First-principles data

Calculations on strontium disulfide (SrS2) (I4/mcm) with DFT-r2SCAN (remark: without LO-TO splitting) yield a highest Γ-point phonon frequency of 487 cm^-1. In experiments on SrS2 (C2/c), the highest zone-centre phonon is 474 cm⁻¹ (nanostructure, Raman).